DFT results

Q: What does PBE give for La2AsTe in R-3m?
A: The magnetic moment is 0.00 μB per atom.

Task: estimate the r2SCAN result for fluorite-type In2Au (+2% (111) biaxial strain).
Answer: wavenumber of the lowest-lying optical phonon at the Brillouin zone centre (negative if imaginary) 107.5 cm⁻¹, phonon resistivity ρph perpendicular to c at room temperature 8.870 uOhm cm, c-axis resistivity due to electron-phonon scattering at room temperature 9.040 uOhm cm, e-ph coupling constant 0.457 and mean free path of electrons at room temperature 13.55 nm
In experiments on unstrained In2Au (Fm-3m), the resistivity is 6.3 μΩ cm (273 K).

Task: estimate the PET-MAD-S 1.6 (machine-learned potential) result for WTiC2 in Pmm2.
Answer: wavenumber of the lowest-lying optical phonon at the Brillouin zone centre (negative if imaginary) 191.2 cm⁻¹

Q: What does r2SCAN+U give for CoFe3O6 (cobalt iron oxide) in C2?
A: The largest atomic magnetic moment is 3.89 μB, the magnetization is 0.65 T and the lowest energy among non-FM spin configurations, referenced to FM is -249.4 meV per magnetic atom.

Q: What does PBEsol give for Al2ScInN4 (aluminum scandium indium nitride) in P4mm (remark: doubtful)?
A: The mean high-frequency relative permittivity is 8.610 and the static refractive index n(0) averaged over directions is 2.934.

Task: estimate the r2SCAN result for YUB8 (yttrium uranium boride) in Cmmm.
Answer: largest atomic magnetic moment 1.90 μB, magnetization 0.00 T, spin polarization ratio at the Fermi energy (absolute value) 0.0 % and lowest energy among non-FM spin configurations, referenced to FM -95 meV per magnetic atom

Task: estimate the PBEsol result for beta-cristobalite-type germanium(IV) oxide in I-42d.
Answer: calculated direct gap Eg,dir 4.040 eV
When GeO2 (rutile, P42/mnm) is measured, the band gap is 4.68 eV (10 K, optical absorption).

Q: What does HSE06+D3(BJ) give for rock salt lithium chloride?
A: The calculated direct gap Eg,dir is 7.998 eV.
As measured, it has a band gap of 9.33 eV.

Task: estimate the evGW0 from r2SCAN result for kröhnkite-type Na2Cd(SO4)2·2H2O.
Answer: minimum vertical QP gap in eigenvalue-only self-consistent GW with fixed W (evGW0) 8.47 eV

Task: estimate the PBE result for Ni5P (nickel phosphide) in Cmcm.
Answer: magnetic moment 0.00 μB per atom

Q: What does r2SCAN+rVV10 give for PbMgBr4 in C2/m?
A: The calculated density is 4.91 g/cm³, the signed distance to the hull of all other phases (positive above) is 49 meV per atom and the cohesive energy of the solid is 3.14 eV per atom.

Q: What does LDA give for Heusler AlRu2Ti (lattice fixed to that of WRu2Al) (remark: doubtful: the average over energy may be far from the value at the Fermi level itself, and can even change the other way)?
A: The D(E) averaged from about 0.2 eV below to about 0.2 eV above EF is 0.910 states/eV per atom.